First-principles data

crystal, space group, case, observed, functional, result
AlN, Fm-3m, -, "AlN (P63mc): linear thermal expansion coefficient = 4.2 10⁻⁶/K (293 to 473 K), heat capacity = 30.1 J/(mol K) (300 K), standard entropy = 20.2 J/(mol K) (single crystal, 298 K)", PBEsol, mean linear thermal expansion coefficient at 300 K 6.937 10⁻⁶/K; mean Grüneisen parameter at 300 K 1.692; heat capacity at constant pressure at 300 K 32.60 J/(mol K); entropy at 298.15 K 20.76 J/(mol K)
ordered SrTe0.5Se0.5, #123, -, -, PBE, mean linear thermal expansion coefficient at 300 K 17.67 10⁻⁶/K; mean Grüneisen parameter at 300 K 1.630; heat capacity at constant pressure at 300 K 50.14 J/(mol K); entropy at 298.15 K 90.54 J/(mol K)
rock-salt RbBr, Fm-3m, -, "linear thermal expansion coefficient = 38 10⁻⁶/K (NaCl type), Grüneisen parameter = 1.46 (NaCl structure, high-temperature limit), heat capacity = 52.8 J/(mol K) (fcc, 298 K), standard entropy = 109.96 J/(mol K) (298 K)", PET-OMAD-S (machine-learned potential), mean linear thermal expansion coefficient at 300 K 43.26 10⁻⁶/K; mean Grüneisen parameter at 300 K 1.660; heat capacity at constant pressure at 300 K 52.60 J/(mol K); entropy at 298.15 K 108.74 J/(mol K)
ordered Na0.5Li0.5NbO3, #146, -, -, PBEsol, mean linear thermal expansion coefficient at 300 K 20.27 10⁻⁶/K; mean Grüneisen parameter at 300 K 1.682; heat capacity at constant pressure at 300 K 99.10 J/(mol K); entropy at 298.15 K 98.25 J/(mol K)
YAg, #221, -, -, PBEsol, mean linear thermal expansion coefficient at 300 K 12.97 10⁻⁶/K; mean Grüneisen parameter at 300 K 1.629; heat capacity at constant pressure at 300 K 50.86 J/(mol K); entropy at 298.15 K 94.24 J/(mol K)
xenotime YPO4, I41/amd, -, "linear thermal expansion coefficient = 6.2 10⁻⁶/K (zircon, 293 to 1273 K, dilatometer), linear thermal expansion coefficient = 5.4 10⁻⁶/K (xenotime, high-temperature XRD), linear thermal expansion coefficient = 5.9 10⁻⁶/K (zircon, along c, 293 to 793 K, high-temperature XRD), heat capacity = 99.24 J/(mol K) (298.15 K, experimental value quoted from Gavrichev et al. 2010), standard entropy = 93.84 J/(mol K) (298.15 K, experimental value quoted from Gavrichev et al. 2010)", PET-OMAD-S (machine-learned potential), mean linear thermal expansion coefficient at 300 K 4.645 10⁻⁶/K; thermal expansion coefficient across the c axis at 300 K 4.215 10⁻⁶/K; thermal expansion coefficient along the c axis at 300 K 5.506 10⁻⁶/K; mean Grüneisen parameter at 300 K 0.822; heat capacity at constant pressure at 300 K 101.22 J/(mol K); entropy at 298.15 K 94.68 J/(mol K)
rocksalt MgO, -, at 1.5 GPa, "MgO (Fm-3m) at ambient pressure: linear thermal expansion coefficient = 10.5 10⁻⁶/K (300 K, handbook value), Grüneisen parameter = 1.52 (295 K, from measured expansion), heat capacity = 37.2 J/(mol K) (300 K); MgO (cubic, Fm-3m) at ambient pressure: standard entropy = 27 J/(mol K)", PBE, mean linear thermal expansion coefficient at 300 K 10.88 10⁻⁶/K; mean Grüneisen parameter at 300 K 1.586; heat capacity at constant pressure at 300 K 37.94 J/(mol K); entropy at 298.15 K 27.96 J/(mol K)
B1 CaSe, -, -, "heat capacity = 11.5 cal/(mol K) (298.15 K), standard entropy = 67 J/(mol K) (single crystal, 298 K)", PET-OMAD-S (machine-learned potential), mean linear thermal expansion coefficient at 300 K 15.21 10⁻⁶/K; mean Grüneisen parameter at 300 K 1.411; heat capacity at constant pressure at 300 K 48.56 J/(mol K); entropy at 298.15 K 70.80 J/(mol K)
ordered BeSe0.75S0.25, #215, -, -, PBEsol, mean linear thermal expansion coefficient at 300 K 6.635 10⁻⁶/K; mean Grüneisen parameter at 300 K 0.839; heat capacity at constant pressure at 300 K 38.82 J/(mol K); entropy at 298.15 K 39.98 J/(mol K)
Mg2AgRh, #225, -, -, PBEsol, mean linear thermal expansion coefficient at 300 K 15.31 10⁻⁶/K; mean Grüneisen parameter at 300 K 1.866; heat capacity at constant pressure at 300 K 95.96 J/(mol K); entropy at 298.15 K 130.80 J/(mol K)
B2 ScAg, Pm-3m, -, -, PBEsol, mean linear thermal expansion coefficient at 300 K 13.50 10⁻⁶/K; mean Grüneisen parameter at 300 K 1.754; heat capacity at constant pressure at 300 K 50.42 J/(mol K); entropy at 298.15 K 84.18 J/(mol K)
fluorite-type CoSi2, -, -, "linear thermal expansion coefficient = 10.14 10⁻⁶/K, heat capacity = 65.47 J/(mol K) (298.15 K), standard entropy = 15.3 cal/(mol K) (CaF2 type, 298 K)", PBEsol, mean linear thermal expansion coefficient at 300 K 8.063 10⁻⁶/K; mean Grüneisen parameter at 300 K 1.675; heat capacity at constant pressure at 300 K 64.62 J/(mol K); entropy at 298.15 K 60.75 J/(mol K)
HfTaB4, Pmmm, -, -, PET-OMAD-S (machine-learned potential), mean linear thermal expansion coefficient at 300 K 7.016 10⁻⁶/K; mean Grüneisen parameter at 300 K 1.758; heat capacity at constant pressure at 300 K 100.92 J/(mol K); entropy at 298.15 K 92.40 J/(mol K)
Li, Fm-3m, -, "Li (Im-3m): linear thermal expansion coefficient = 46 10⁻⁶/K (298 K), Grüneisen parameter = 0.878 (295 K, measured P-V-T equation of state), heat capacity = 24.2 J/(mol K) (298 K, given as Cv); Li (bcc, Im-3m): standard entropy = 28 J/(mol K) (298 K)", PET-OMAD-S (machine-learned potential), mean linear thermal expansion coefficient at 300 K 38.70 10⁻⁶/K; mean Grüneisen parameter at 300 K 0.840; heat capacity at constant pressure at 300 K 23.26 J/(mol K); entropy at 298.15 K 26.49 J/(mol K)
zinc-blende InAs, F-43m, at 3 GPa, "InAs (F-43m) at ambient pressure: Grüneisen parameter = 0.54 (298 K), standard entropy = 75.7 J/(mol K) (single crystal, 298 K); InAs (cubic, F-43m) at ambient pressure: heat capacity = 47.78 J/(mol K); InAs (zincblende, F-43m) at ambient pressure: linear thermal expansion coefficient = 5.3 10⁻⁶/K", PET-OMAD-S (machine-learned potential), mean linear thermal expansion coefficient at 300 K 2.292 10⁻⁶/K; mean Grüneisen parameter at 300 K 0.319; heat capacity at constant pressure at 300 K 47.30 J/(mol K); entropy at 298.15 K 77.42 J/(mol K)
ordered Sc0.5Ga0.5N, #8, -, -, PET-OMAD-S (machine-learned potential), mean linear thermal expansion coefficient at 300 K 5.986 10⁻⁶/K; mean Grüneisen parameter at 300 K 1.033; heat capacity at constant pressure at 300 K 37.50 J/(mol K); entropy at 298.15 K 34.50 J/(mol K)
B3 BeS, -, -, "heat capacity = 34 J/(mol K) (298 K), standard entropy = 34 J/(mol K) (298 K)", PET-OMAD-S (machine-learned potential), mean linear thermal expansion coefficient at 300 K 5.746 10⁻⁶/K; mean Grüneisen parameter at 300 K 0.753; heat capacity at constant pressure at 300 K 36.38 J/(mol K); entropy at 298.15 K 30.68 J/(mol K)
CsCl-type CsBr, #221, at 2 GPa, "CsBr (CsCl structure, Pm-3m) at ambient pressure: Grüneisen parameter = 1.93 (298 K, thermal expansion data); CsBr (Pm-3m) at ambient pressure: linear thermal expansion coefficient = 46.6 10⁻⁶/K (300 K), standard entropy = 117 J/(mol K) (298 K); CsBr (cubic, Pm-3m) at ambient pressure: heat capacity = 51.76 J/(mol K)", PBEsol, mean linear thermal expansion coefficient at 300 K 28.48 10⁻⁶/K; mean Grüneisen parameter at 300 K 1.878; heat capacity at constant pressure at 300 K 51.70 J/(mol K); entropy at 298.15 K 104.44 J/(mol K)
B2 MgAg, #221, -, "linear thermal expansion coefficient = 21 10⁻⁶/K (293 K), heat capacity = 50.2 J/(mol K) (298 K)", PBEsol, mean linear thermal expansion coefficient at 300 K 20.67 10⁻⁶/K; mean Grüneisen parameter at 300 K 2.021; heat capacity at constant pressure at 300 K 49.44 J/(mol K); entropy at 298.15 K 75.78 J/(mol K)
rock-salt ScSe, Fm-3m, -, -, PBEsol, mean linear thermal expansion coefficient at 300 K 14.59 10⁻⁶/K; mean Grüneisen parameter at 300 K 1.987; heat capacity at constant pressure at 300 K 49.20 J/(mol K); entropy at 298.15 K 69.12 J/(mol K)
ThCr2Si2-type ScCo2Si2, -, -, -, PBEsol, mean linear thermal expansion coefficient at 300 K 7.855 10⁻⁶/K; mean Grüneisen parameter at 300 K 1.501; heat capacity at constant pressure at 300 K 108.70 J/(mol K); entropy at 298.15 K 109.60 J/(mol K)
zinc-blende GaSb, F-43m, at 4 GPa, "GaSb (F-43m) at ambient pressure: Grüneisen parameter = 0.75 (high-temperature value, thermal expansion), heat capacity = 48.5 J/(mol K) (298.15 K), standard entropy = 77.36 J/(mol K) (298 K); GaSb (zincblende, F-43m) at ambient pressure: linear thermal expansion coefficient = 6.9 10⁻⁶/K (300 K)", PET-OMAD-S (machine-learned potential), mean linear thermal expansion coefficient at 300 K 2.200 10⁻⁶/K; mean Grüneisen parameter at 300 K 0.300; heat capacity at constant pressure at 300 K 47.26 J/(mol K); entropy at 298.15 K 77.12 J/(mol K)
sphalerite (ZnS), -, -, "linear thermal expansion coefficient = 6.8 10⁻⁶/K (cubic, 300 K), Grüneisen parameter = -0.14 (zincblende, low-temperature limit, from thermal expansion), heat capacity = 10.8 cal/(mol K) (sphalerite, 298 K), standard entropy = 57.7 J/(mol K) (298 K, more stable of two crystalline forms)", LDA, mean linear thermal expansion coefficient at 300 K 5.988 10⁻⁶/K; mean Grüneisen parameter at 300 K 0.782; heat capacity at constant pressure at 300 K 44.82 J/(mol K); entropy at 298.15 K 57.08 J/(mol K)
zincblende GaP, -, -, "linear thermal expansion coefficient = 5.3 10⁻⁶/K (cubic), Grüneisen parameter = 0.76 (high-temperature value, thermal expansion), heat capacity = 43.64 J/(mol K), standard entropy = 51 J/(mol K) (cubic)", PET-OMAD-S (machine-learned potential), mean linear thermal expansion coefficient at 300 K 4.748 10⁻⁶/K; mean Grüneisen parameter at 300 K 0.618; heat capacity at constant pressure at 300 K 44.02 J/(mol K); entropy at 298.15 K 54.28 J/(mol K)
ordered Zn0.25Hg0.75S, #215, -, -, PBEsol, mean linear thermal expansion coefficient at 300 K 4.198 10⁻⁶/K; mean Grüneisen parameter at 300 K 0.499; heat capacity at constant pressure at 300 K 46.60 J/(mol K); entropy at 298.15 K 80.32 J/(mol K)
MgTe, #36, -, MgTe (phase not stated): standard entropy = 74.5 J/(mol K) (298 K), PBEsol, mean linear thermal expansion coefficient at 300 K 2.685 10⁻⁶/K; mean Grüneisen parameter at 300 K 0.252; heat capacity at constant pressure at 300 K 47.00 J/(mol K); entropy at 298.15 K 78.42 J/(mol K)
KI, Fm-3m, -, "linear thermal expansion coefficient = 42.6 10⁻⁶/K (313 K), Grüneisen parameter = 1.63 (298 K, thermal expansion), heat capacity = 52.93 J/(mol K) (298 K), standard entropy = 104.6 J/(mol K) (298 K)", LDA, mean linear thermal expansion coefficient at 300 K 32.43 10⁻⁶/K; mean Grüneisen parameter at 300 K 1.529; heat capacity at constant pressure at 300 K 51.28 J/(mol K); entropy at 298.15 K 101.44 J/(mol K)
Al6PN5, #157, -, -, PET-OMAD-S (machine-learned potential), mean linear thermal expansion coefficient at 300 K 4.084 10⁻⁶/K; mean Grüneisen parameter at 300 K 0.870; heat capacity at constant pressure at 300 K 200.3 J/(mol K); entropy at 298.15 K 151.4 J/(mol K)
AlB2-type VB2, -, -, "linear thermal expansion coefficient = 7.6 10⁻⁶/K (300 to 1300 K), heat capacity = 48.6 J/(mol K) (hexagonal), standard entropy = 30.12 J/(mol K) (298.15 K)", PBEsol, mean linear thermal expansion coefficient at 300 K 5.383 10⁻⁶/K; mean Grüneisen parameter at 300 K 1.468; heat capacity at constant pressure at 300 K 45.60 J/(mol K); entropy at 298.15 K 30.75 J/(mol K)
Ca3PbTe4, #221, -, -, PET-OMAD-S (machine-learned potential), mean linear thermal expansion coefficient at 300 K 18.46 10⁻⁶/K; mean Grüneisen parameter at 300 K 1.722; heat capacity at constant pressure at 300 K 200.00 J/(mol K); entropy at 298.15 K 355.20 J/(mol K)
ScTi2B6, #166, -, -, PBEsol, mean linear thermal expansion coefficient at 300 K 4.966 10⁻⁶/K; mean Grüneisen parameter at 300 K 1.262; heat capacity at constant pressure at 300 K 135.99 J/(mol K); entropy at 298.15 K 86.580 J/(mol K)
Ru3Ir, #221, -, -, PBEsol, mean linear thermal expansion coefficient at 300 K 6.937 10⁻⁶/K; mean Grüneisen parameter at 300 K 2.513; heat capacity at constant pressure at 300 K 98.32 J/(mol K); entropy at 298.15 K 125.60 J/(mol K)